{"compound": "disilicon dinitride oxide (Si2ON2)", "space_group": "Cmc21", "experimental value": "volume = 11.82 Å³/atom (diffraction)", "method": "revPBE+D3", "volume [Å^3/atom]": 11.7}
{"compound": "PdInF6", "space_group": "P-1", "method": "r²SCAN", "volume [Å^3/atom]": 13.6}
{"compound": "ordered Sr0.25Ca0.75Se2", "space_group": "P2", "method": "PET-OMat-S (machine-learned potential)", "volume [Å^3/atom]": 27.4}
{"compound": "CrB-type titanium monoboride", "experimental value": "TiB (Pnma): volume = 10.67 Å³/atom (diffraction)", "method": "r²SCAN", "volume [Å^3/atom]": 10.6}
{"compound": "NaHoS2", "space_group": "R-3m", "experimental value": "volume = 22.39 Å³/atom (293 K, diffraction)", "method": "r²SCAN", "remark": "not the ground state", "volume [Å^3/atom]": 22.4}
{"compound": "LaAu2ZnAl", "space_group": "I-4m2", "method": "r2SCAN+SOC", "volume [Å^3/atom]": 20.8}
{"compound": "Li2CsCl3", "space_group": "Immm", "method": "PET-MAD-S 1.6 (machine-learned potential)", "volume [Å^3/atom]": 24.2}
{"compound": "TaMo2B2", "space_group": "P4/mbm", "method": "HISS", "volume [Å^3/atom]": 11.5}
{"compound": "cisplatin (diamminedichloroplatinum)", "experimental value": "Pt(NH3)2Cl2 (P4/mnc): volume = 11.83 Å³/atom (293 K, diffraction)", "method": "r2SCAN+rVV10", "volume [Å^3/atom]": 11.3}
{"compound": "Rb2KAu3Bi2", "space_group": "R-3m", "method": "MACE-MPA-0 (machine-learned potential)", "volume [Å^3/atom]": 34.9}
{"compound": "MgBePb2As4", "space_group": "I-4", "method": "GGA-PBEsol", "volume [Å^3/atom]": 25.8}
{"compound": "Lu2SnSe", "space_group": "R-3m", "method": "PET-OMat-S (machine-learned potential)", "volume [Å^3/atom]": 25.8}
{"compound": "Pr3Co11B4", "space_group": "P6/mmm", "experimental value": "volume = 12.41 Å³/atom (diffraction)", "method": "r²SCAN", "volume [Å^3/atom]": 12.4}
{"compound": "ZrTaSnSe6", "space_group": "P3m1", "method": "vdW-DF2", "volume [Å^3/atom]": 27.9}
{"compound": "Ca2Cu2ZnO2S2", "space_group": "I4/mmm", "method": "MACE-MPA-0 (machine-learned potential)", "volume [Å^3/atom]": 14.8}
{"compound": "B1 cadmium telluride", "system": "(110) in-plane biaxial strain of +1.5%", "experimental value": "unstrained CdTe (F-43m): volume = 34.01 Å³/atom (diffraction)", "method": "HSE", "volume [Å^3/atom]": 28.5}